First-principles data

formula; symmetry; system; functional; mean atomic volume [Å³/atom]; experiment
MgCu2Ag intermetallic; Pmmn; -; DFT (r2SCAN); 14.5; -
thallium scandium selenide TlScSe2; P6_3/mmc; -; r²SCAN+rVV10; 25.6; -
titanium tantalum cobalt germanide TiTaCo2Ge2; P4mm; -; MS-B86bl; 13.8; -
chalcopyrite zinc silicon arsenide; I-42d; -; hybrid DFT (HSE06); 21.7; -
silver copper gallium selenide AgCuGa2Se4; I-4; 6 GPa; hybrid DFT (HSE06); 21.8; -
CsCl-type MgAu; -; -; DFT (r2SCAN); 17.5; volume = 17.31 Å³/atom (diffraction)
cesium calcium magnesium arsenide Cs2CaMgAs2; P-4m2; -; hybrid DFT (HSE06); 34.2; -
potassium palladium arsenide K2PdAs2; Cmcm; -; DFT (r2SCAN); 28.2; -